tetragonal MgF2(100)/B2 TlCl(110) interface, fit 2; r²SCAN+rVV10; work of interfacial separation: 0.343 J/m^2; shortest distance across the interface: 2.59 Å; interfacial dipole shift: 1.02 eV
Na3AuTe2 in R-3c; HSE06; computed min. direct gap: 3.10 eV; computed band gap including spin-orbit coupling: 2.66 eV; computed SOC-corrected minimum direct gap: 2.95 eV
cubic Laves phase GdPt2; BLYP; formation energy per atom: -1.15 eV/atom [experiment: formation enthalpy -299.9 kJ/mol (powder, direct synthesis calorimetry)]
rhombohedral cesium lead fluoride, electrons as charge carriers; r²SCAN with spin–orbit coupling; Seebeck coefficient at 900 K and a carrier concentration of 1e+18 cm⁻³: -590 μV/K; Seebeck coefficient at 900 K and a carrier concentration of 1e+19 cm⁻³: -392 μV/K; Seebeck coefficient at 900 K and a carrier concentration of 1e+20 cm⁻³: -200 μV/K; Seebeck coefficient at 900 K and a carrier concentration of 1e+21 cm⁻³: -60 μV/K